Task: estimate the r²SCAN result for ScVSi [P4/nmm].
Answer: mean atomic volume 17 Å³ per atom

Q: What does r²SCAN give for CrS [P4/nmm, No. 129]?
A: The mean atomic volume is 48 Å³ per atom.
Measurements on CrS (P63/mmc) find a volume of 14.81 Å³/atom (diffraction).

Task: estimate the r²SCAN result for F6PtTl2 [P-3m1, No. 164].
Answer: mean atomic volume 16 Å³ per atom

Task: estimate the r²SCAN result for Na2O4TlY [P2/m, No. 10].
Answer: mean atomic volume 14 Å³ per atom

Q: What does PBEsol give for ordered Mg0.5Zn0.5O [P-4m2, No. 115] (under biaxial strain of +1% in the (100) plane)?
A: The mean atomic volume is 12 Å³ per atom.

Task: estimate the r²SCAN result for KZnAs [P-6m2].
Answer: mean atomic volume 26 Å³ per atom
Experiment gives KZnAs (P63/mmc) a volume of 26.43 Å³/atom (diffraction).

Task: estimate the MACE-MPA-0 (machine-learned potential) result for Mo2TaW [P2/m, No. 10].
Answer: mean atomic volume 16 Å³ per atom

Q: What does r2SCAN+rVV10 give for BaCu2Sb2 [P4/nmm]?
A: The mean atomic volume is 23 Å³ per atom.